DFT results

PET-OMAD-S (machine-learned potential) run on chalcopyrite copper indium telluride finished: V/N = 29.7 Å³ per atom; vs experiment: volume 29.33 Å³/atom (diffraction)
r2SCAN run on KBiP2O7 (P1) finished: V/N = 15.4 Å³ per atom
LDA run on Mg4CaSrSb4 (C2/m) finished: V/N = 27.7 Å³ per atom
PBE run on antifluorite potassium sulfide finished: V/N = 34.8 Å³ per atom; vs experiment: volume 33.65 Å³/atom (diffraction)
r2SCAN+U+rVV10 run on K2MnCl4 (potassium tetrachloromanganate(II)) (I4/mmm) finished: V/N = 27.4 Å³ per atom
r2SCAN+U run on Cr2MnO6 (P-31m) finished: V/N = 9.3 Å³ per atom
LAK run on cubic indium phosphide (F-43m), -1% uniaxial strain along [111] finished: V/N = 26.5 Å³ per atom; vs experiment: unstrained InP (F-43m): volume 25.03 Å³/atom (diffraction)
r2SCAN run on Cu3Au-type InPt3, -1.5% biaxial strain in the (001) plane finished: V/N = 16.0 Å³ per atom; vs experiment: unstrained InPt3 (Pm-3m): volume 15.86 Å³/atom (diffraction)
r2SCAN+U run on IrNi3O6 (R-3) finished: V/N = 10.3 Å³ per atom
r2SCAN+D4 run on NO2ClF2 (P1) finished: V/N = 16.4 Å³ per atom
PET-OMAD-S (machine-learned potential) run on hexagonal close-packed osmium, at 1.5 GPa finished: V/N = 13.8 Å³ per atom; vs experiment: Os (P63/mmc) at ambient pressure: volume 13.98 Å³/atom (diffraction)
PBE run on β-cobalt aluminide finished: V/N = 11.6 Å³ per atom
r2SCAN run on alpha-aluminum arsenate finished: V/N = 13.7 Å³ per atom; vs experiment: volume 13.68 Å³/atom (diffraction)
PBEsol run on Na2AuSn (F-43m) finished: V/N = 21.0 Å³ per atom
r2SCAN run on FeLiP (P4/nmm) finished: V/N = 14.0 Å³ per atom
r2SCAN run on K4Rb2O3 (C2/m) finished: V/N = 22.9 Å³ per atom
EAM (force field) run on Ag (silver) (Fm-3m), at 6 GPa finished: V/N = 16.3 Å³ per atom; vs experiment: Ag (Fm-3m) at ambient pressure: volume 17.05 Å³/atom (293 K, diffraction)
r2SCAN+rVV10 run on VS (Pmmn) finished: V/N = 15.7 Å³ per atom; vs experiment: VS (P63/mmc): volume 14.21 Å³/atom (diffraction)
r2SCAN run on orthorhombic cesium molybdate finished: V/N = 23.2 Å³ per atom; vs experiment: volume 23.15 Å³/atom (diffraction)
PBE run on CdAg (Pm-3m), at 6 GPa finished: V/N = 18.1 Å³ per atom; vs experiment: CdAg (Pm-3m) at ambient pressure: volume 18.46 Å³/atom (diffraction)
PBEsol run on rock-salt LaP (Fm-3m), -0.75% uniaxial strain along [001] finished: V/N = 26.6 Å³ per atom; vs experiment: unstrained LaP (Fm-3m): volume 27.18 Å³/atom (diffraction)
r2SCAN run on Li2BeH4 (lithium tetrahydroberyllate) (Pnma) finished: V/N = 8.2 Å³ per atom; vs experiment: Li2BeH4 (P21/c): volume 8.76 Å³/atom (293 K, diffraction)
r2SCAN run on Ag3K3As2 (R-3m) finished: V/N = 27.6 Å³ per atom; vs experiment: volume 27.64 Å³/atom (diffraction)
r2SCAN+rVV10 run on CsClF (I4/mmm) finished: V/N = 27.8 Å³ per atom